Computed values

* C$_2$N$_4$O$_4$Se$_3$ (C2/c, no. 15), on the lattice of C2N4O4S3: rVV10 hole mass (harmonic mean over directions) 1.706 m_e
* Sc$_3$HfAg$_4$ (P4/mmm, no. 123): MACE-MPA-0 (machine-learned potential) (remark: without LO-TO splitting) highest zone-center phonon 175 cm-1
* Ta$_4$FeGa (P4/mmm, no. 123): r²SCAN density 14.30 g/cm³, energy above competing phases 160 meV/atom, cohesive energy 6.58 eV/atom, states at Fermi level 0.58 per eV per atom
* Eu3SbO7 (Cmcm): r²SCAN effective density of valence states at 300 K 5.7e+19 per cm³, distance to the next valence band of its spin 0.15 eV, distance to the valence top of the other spin 1.00 eV
* dolomite CaMgC$_2$O$_6$: GGA-PBEsol volume 10.6 Å³/atom [expt.: volume = 10.69 Å³/atom (diffraction)]
* BiNiO$_2$F (Cc, no. 9): r2SCAN+rVV10 shear modulus 43 GPa, Young's modulus 112 GPa
* C$_{16}$H$_{14}$N$_2$O$_4$Zn (P-1, no. 2): r2SCAN+rVV10 bulk modulus 25 GPa
* In3GaAs3Sb (Pm), +1.5% uniaxial strain along [001], other dimensions held: GGA-PBEsol (remark: without LO-TO splitting) highest zone-center phonon 220 cm-1
* Rb$_2$AgPuBr$_6$ (P2$_1$/c, no. 14): r2SCAN+U nearest neighbours (Ag–Br) 2.84 Å, nearest neighbours (Pu–Br) 2.88 Å, nearest neighbours (Rb–Br) 3.46 Å
* stannite Cu2ZnSiTe4 (I-42m): HSE06 + SOC undoped conductivity over relaxation time (600 K) 0.0011 ×10¹⁸ per Ω m s, undoped conductivity over relaxation time (900 K) 0.033 ×10¹⁸ per Ω m s
* Ga4NAs3 (Cm), at 10 GPa: GFN1-xTB (tight binding) volume 18.5 Å³/atom
* Ta$_3$NiRu$_2$ (Cmmm, no. 65): r²SCAN absorption of a small sphere in water (400 to 700 nm) 9.5 μm²/μm³, absorption of a small sphere in water (700 to 1350 nm) 4.2 μm²/μm³
* Tl$_2$SiS$_3$ (P-1, no. 2), electrons: HSE06 + SOC Seebeck coefficient at 300 K (doping 1e+18 per cm³) -591 μV/K, Seebeck coefficient at 300 K (doping 1e+19 per cm³) -393 μV/K, Seebeck coefficient at 300 K (doping 1e+20 per cm³) -202 μV/K, Seebeck coefficient at 300 K (doping 1e+21 per cm³) -52 μV/K
* K$_2$Cu$_3$CoF$_{12}$ (P-1, no. 2): r2SCAN+U magnetisation 0.094 T
* Au4 Ce1 Si2(110) (Cmmm), outermost layer half a layer of Ce, subsurface Au: r²SCAN work function 3.33 eV
* CuZn2AlS4 (I-42m), temperature: 300, carriers: electrons, doping: 19: r²SCAN mobility of electrons at 300 K by AMSET along the second-best axis 288 cm²/(V s), share of polar phonons in the pure crystal's scattering of electrons at 300 K 94 %, rate at which polar phonons scatter electrons in the pure crystal at 300 K 24.7 per ps, mobility with 10¹⁹ electrons per cm³ at 300 K by AMSET 197 cm²/(V s), conductivity with 10¹⁹ electrons per cm³ at 300 K by AMSET 315 S/cm, peak power factor with electrons at 300 K by AMSET along the best axis 5.5 μW/(cm K²)
* Cu2HgSiTe2Se2 (Fmm2): r2SCAN+rVV10 volume 24.9 Å³/atom
* SrAuScSe3 (P21/m), electrons: r2SCAN + SOC (remark: The undoped crystal's own electrons and holes change the coefficient by 10 μV/K or more up to 10¹⁹ per cm³ at 300 K, up to 10²⁰ at 600 K and up to 10²⁰ at 900 K, and the second set's often at heavier doping and lower temperature too. Those values hang on the gap, and on giving electrons and holes the same relaxation time. r2SCAN usually makes a gap too narrow. HSE06 gives these bands a gap of 0.50 eV) Seebeck coefficient at 300 K (doping 1e+18 per cm³) -28 μV/K, Seebeck coefficient at 300 K (doping 1e+19 per cm³) -132 μV/K, Seebeck coefficient at 300 K (doping 1e+20 per cm³) -84 μV/K
* F-43m YNiSb(110) on I-42d CuInS2(110): r2SCAN+rVV10 with HSE06 band edges valence offset (film less substrate) 0.749 eV, conduction offset (film less substrate) -0.0389 eV
* orthorhombic BiMnO$_3$, at 300 K: r2SCAN+U cubic forces at classical thermal displacements percent of harmonic 16, four phonon percent of heat carrying phonons scattering 21, tunnelling percent of conductivity 35
* Ba$_3$Se$_2$S (Immm, no. 71), holes: HSE06 + SOC Seebeck coefficient at 600 K (doping 1e+18 per cm³) 674 μV/K, Seebeck coefficient at 600 K (doping 1e+19 per cm³) 477 μV/K, Seebeck coefficient at 600 K (doping 1e+20 per cm³) 287 μV/K, Seebeck coefficient at 600 K (doping 1e+21 per cm³) 130 μV/K
* KNaEuNbO$_5$ (P4/nmm, no. 129), at 300 K: r²SCAN lattice thermal conductivity within one 100 nm grain (a) 2.6 W/(m K), lattice thermal conductivity within one 100 nm grain (b) 2.6 W/(m K), lattice thermal conductivity within one 100 nm grain (c) 1.6 W/(m K)
* SiAs4Se8 (F-43m), Al on Si's site, in the growth that favours it most: r2SCAN+rVV10 with HSE06 band edges formation energy with Fermi level in mid gap -0.08 eV
* Ba$_2$La$_3$Si$_3$O$_{12}$F (P6$_3$/m, no. 176), at 300 K: r²SCAN cubic forces at classical thermal displacements percent of harmonic 14, four phonon percent of heat carrying phonons scattering 7, tunnelling percent of conductivity 16
* Ba$_2$CuZnFe$_2$F$_{14}$ (C2/c, no. 15): r2SCAN+U field gradient Vzz (Ba) -4.37 ×10²¹ V/m², field gradient's asymmetry (Ba) 0.41, quadrupole coupling size (Ba) 25.0 MHz, highest NQR line (Ba) 12.8 MHz, field gradient Vzz (Cu) -23.6 ×10²¹ V/m², field gradient's asymmetry (Cu) 0.43
* CaSc$_2$Pd$_3$ (P4/mmm, no. 123): TM formation energy -0.73 eV/atom
* La$_4$N$_2$S$_3$ (C2/m, no. 12), holes: HSE06 + SOC Seebeck coefficient at 900 K (doping 1e+18 per cm³) 745 μV/K, Seebeck coefficient at 900 K (doping 1e+19 per cm³) 547 μV/K, Seebeck coefficient at 900 K (doping 1e+20 per cm³) 351 μV/K, Seebeck coefficient at 900 K (doping 1e+21 per cm³) 171 μV/K
* film of Fm-3m ZrO$_2$(111) on Fm-3m SrSe(100): r2SCAN+rVV10 with HSE06 band edges valence offset (film less substrate) -2.30 eV, conduction offset (film less substrate) -0.249 eV
* SiS (Cmc21): r²SCAN electronic permittivity by r2SCAN 7.28
* NbCr2 (Fd-3m), on the lattice of VCr2: AM05 magnetic moment 0.00 μB/atom
* BaPd$_2$In (Pmmn, no. 59): r²SCAN formation energy -0.70 eV/atom
* SrAl7 (Fm-3m): r²SCAN plasma frequency 6.89 eV, rms Fermi velocity 10.8 ×10⁵ m/s, resistivity times mean free path 12.3 ×10⁻¹⁶ Ω m²